Dy2 S5 Zr1 (Pnma) by r²SCAN → volume 20 Å³ per atom
Nb4 Ta2 W1 (C2/m) by r²SCAN → volume 18 Å³ per atom
LaMnGa (P4/nmm) by SevenNet-l3i5 (machine-learned potential) → volume 23 Å³ per atom
O3 Si1 Zn1 (R3c) by GGA-PBEsol → volume 8 Å³ per atom [experiment: O3 Si1 Zn1 (C2/c): volume 11.05 Å³/atom (diffraction)]
wurtzite-stannite Cu2CdGeS4 (Pmn21), +1% biaxial strain in the (010) plane by GGA-PBEsol → volume 20 Å³ per atom [experiment: unstrained Cu2CdGeS4 (Pmn21): volume 19.85 Å³/atom (diffraction)]
RbKSiTe2Se (C2/m) by r2SCAN+rVV10 → volume 36 Å³ per atom
Au1 Ge1 In1 (F4̄3m) by LDA → volume 21 Å³ per atom
rutile MgF₂ (P4₂/mnm) by HSE → volume 11 Å³ per atom [experiment: volume 10.88 Å³/atom (diffraction)]
HfMoSb4 (Cm) by HSE → volume 23 Å³ per atom
C₂₀H₁₄S₂ (P2₁/c), 1 GPa by rVV10 → volume 9 Å³ per atom [experiment: C20H14S2 (P21/c) at ambient pressure: volume 10.11 Å³/atom (93 K, diffraction)]
In1 N1 Sc2 (R3̄m) by r2SCAN+D3(BJ)-ATM → volume 17 Å³ per atom
YAu2Si2 (I4/mmm) by vdW-DF3-opt1 → volume 18 Å³ per atom